MgVO2 (C2/m) / mBJ / highest spin moment of any atom: 2.602 μ_B
NaCuMnTe2 (P3m1) / DFT (LDA) / highest spin moment of any atom: 4.044 μ_B
CsNdS2 (P6_3/mmc) / Hartree-Fock / highest spin moment of any atom: 3.012 μ_B
Ti2CrN3 (I4/mmm), under biaxial strain of -2.25% in the (001) plane / hybrid DFT (HSE06) / highest spin moment of any atom: 2.364 μ_B
AmCl3 (P63/m), (0001) surface, 6.2 Å film / LDA+U (remark: doubtful: the result may have an error that comes from the set-up or the analysis) / highest spin moment of any atom: 5.990 μ_B
GdCdAsO (P4/nmm), -2.4% biaxial strain in the (001) plane, other dimensions held / DFT-PBEsol / highest spin moment of any atom: 6.762 μ_B / strain energy E_s: 15.30 meV/atom / average of the two in-plane principal stresses (tension taken as positive): -5.655 GPa
Cu2MnGeS4 (I-42m), (001) biaxial strain, ε_∥ = +2%, ε_⊥ = 0 / hybrid DFT (HSE06) / highest spin moment of any atom: 4.477 μ_B [expt.: unstrained Cu2MnGeS4 (Pmn21): ordered moment = 4.3 μB (for Mn, neutron diffraction)]
Ca3NiMnO6 (R-3c) / DFT-PBEsol (remark: not the ground state) / highest spin moment of any atom: 2.590 μ_B [expt.: ordered moment = 2.2 μB (for Mn, neutron powder diffraction)]
MoZnInF6(11-20) slab (P312), film thickness 11.0 Å / hybrid DFT (HSE06) / highest spin moment of any atom: 1.978 μ_B
Pb2Mn2S3Te (Pm) / DFT-PBEsol / highest spin moment of any atom: 3.763 μ_B
MgMnW2O8 (P2), 1 + 1 superlattice / hybrid DFT (HSE06) (remark: not the ground state) / highest spin moment of any atom: 4.370 μ_B
Ti5Co4Al (P4/mmm), (110) biaxial strain, ε_∥ = -3%, ε_⊥ = 0 / DFT (r2SCAN) / highest spin moment of any atom: 1.180 μ_B
Cs4FeO3 (P-1) / r2SCAN+rVV10 / highest spin moment of any atom: 3.288 μ_B
In2Al2P3As (P3m1), point defect V_In⁰ (site 2 of 2), simulation box of 32 atoms / DFT (LDA) / highest spin moment of any atom: 0.233 μ_B
Co2GeS4 (I-42m) / PBEsol+SOC / highest spin moment of any atom: 1.811 μ_B / maximum absolute m_orb over all atomic sites: 0.123 μ_B
SrPbFeNbO6 (F-43m) / revTPSS (remark: not the ground state) / highest spin moment of any atom: 4.026 μ_B
Rb2NiF5 (P4/mmm), antiferromagnetic order between adjacent (110) planes / DFT (r2SCAN) / highest spin moment of any atom: 0.934 μ_B / energy with respect to the ferromagnetically initialized state: -0.12 meV per Ni atom
NaRuF6 (R-3), under biaxial strain of +1% in the (0001) plane / DFT (LDA) / highest spin moment of any atom: 2.030 μ_B
RbNa2MnO4 (I-4), using the RbNa2ReO4 cell parameters / hybrid DFT (HSE06) / highest spin moment of any atom: 1.792 μ_B
VSn2PtSe8 (P3m1), ε_[0001] = -0.8%, uniaxial / HSEsol / highest spin moment of any atom: 1.591 μ_B
C14H24CoN2O15P4 (C2/c) / PBEsol+SOC (remark: doubtful: the run may have ended in a false, metastable or unconverged electronic or spin state) / highest spin moment of any atom: 0.962 μ_B / maximum absolute m_orb over all atomic sites: 0.069 μ_B
C32H22CuN8O4S4 (P1), under 4 GPa / B1WC / highest spin moment of any atom: 0.378 μ_B
MnCoB2 (Pmc2_1) / PBEsol+SOC / highest spin moment of any atom: 1.619 μ_B / maximum absolute m_orb over all atomic sites: 0.024 μ_B
La2ZnVO6(11-20) slab (R-3), film thickness 5.6 Å / PBEsol+SOC / highest spin moment of any atom: 0.892 μ_B / maximum absolute m_orb over all atomic sites: 0.018 μ_B
rubidium manganese trichloride (P4/mbm), spin spiral, turn angle 120° / DFT-PBEsol / highest spin moment of any atom: 4.403 μ_B / relative total energy (ferromagnetic start = 0): -39.10 meV per Mn atom [expt.: RbMnCl3 (phase not stated): ordered moment = 4.2 μB (for Mn, 4.2 K, from (102) magnetic line, neutron diffraction)]
Mn2Fe3Pd2 (I4mm), on the lattice of Mn2Fe3Ni2 / DFT-PBEsol / highest spin moment of any atom: 1.851 μ_B
C14H24N2NiO15P4 (C2/c), under biaxial strain of -2% in the (001) plane / DFT (LDA) / highest spin moment of any atom: 1.530 μ_B
Pt3CoO4 (Cc) / PBE+U / highest spin moment of any atom: 2.660 μ_B
K3CeAs2S8 (P2_1/c) / DFT-PBEsol / highest spin moment of any atom: 0.832 μ_B
InAl3P3Sb (R3m), point defect V_Al⁰ (next to 1 P and 3 Sb), simulation box of 32 atoms / vdW-DF2 / highest spin moment of any atom: 0.510 μ_B
NiVO4 (P2/c), at 4.5 GPa / hybrid DFT (HSE06) / highest spin moment of any atom: 0.916 μ_B
LaCrS3 (Pnma) / GAM / highest spin moment of any atom: 3.195 μ_B